First-principles data

cubic ordered Al0.75In0.25Sb (space group P-43m) by DFT (LDA) => computed band gap 0.9 eV
orthorhombic potassium metavanadate (KVO3) (space group Pbcm) by DFT-r2SCAN => computed band gap 3.4 eV [expt.: band gap 3.1 eV (powder, 295 K, diffuse reflectance)]
monoclinic BiKO7P2 (space group P21/c) by DD-r2SCANH with spin-orbit coupling => computed band gap 6.7 eV
chalcopyrite copper indium diselenide by PBEsol+D3 => computed band gap 0.0 eV [expt.: band gap 1.02 eV (chalcopyrite, approximate)]
RbLi3O2 (space group C2/m) by DFT-HSE06 => computed band gap 4.7 eV
orthorhombic Br6InNa2Sc (space group Cmc21) by DFT-HSE06 => computed band gap 2.5 eV
zinc-blende magnesium sulfide by DFT-PBEsol => computed band gap 3.3 eV
monoclinic BaCa3O12Ti4 (space group Pm) by DFT-HSE06 => computed band gap 3.8 eV
trigonal Al2AsIn6P7 (space group P3m1) by r2SCAN+rVV10 => computed band gap 1.4 eV
orthorhombic AgAuTe (space group Cmcm) by DFT-HSE06 => computed band gap 0.4 eV
trigonal lithium potassium sulfate by DFT-r2SCAN => computed band gap 6.1 eV
monoclinic I4Te3Zr2 (space group Cm) by DFT-HSE06 => computed band gap 1.9 eV